Computed values

Within r2SCAN+rVV10, hexagonal caesium cadmium bromide in P6<sub>3</sub>/mmc is found to have a formation energy per atom of -1.50 eV/atom. Experiment gives CsCdBr3 (P63/mmc) a formation enthalpy of -743 kJ/mol (powder, 298.1 K, solution calorimetry).

Within r2SCAN, CoCrSe3 in Cmc21 is found to have a formation energy per atom of -0.50 eV/atom.

MnNi5P in P4/mmm was studied in PBEsol, where its formation energy per atom equals -0.32 eV/atom.

Within rMS-RPBEl, monoclinic HfZr<sub>2</sub>Ti<sub>3</sub>Al<sub>6</sub> intermetallic in C2/m is found to have a formation energy per atom of -0.41 eV/atom.

Within r2SCAN, rhombohedral terbium iron chloride (TbFeCl) in R-3m is found to have a formation energy per atom of -1.16 eV/atom.

hexagonal tungsten dinitride in P6<sub>4</sub>22 was studied in MACE-MPA-0 (machine-learned potential), where its formation energy per atom equals -0.25 eV/atom.

Within HSE06, orthorhombic hafnium zirconium tungsten silicide (HfZrW<sub>2</sub>Si<sub>4</sub>) in Pmmm (remark: doubtful: it includes the strain energy of another functional's geometry) is found to have a formation energy per atom of -0.11 eV/atom.

Within r2SCAN, monoclinic lanthanum thorium protactinium nitride (La<sub>2</sub>ThPaN<sub>4</sub>) in P2/m is found to have a formation energy per atom of -1.73 eV/atom.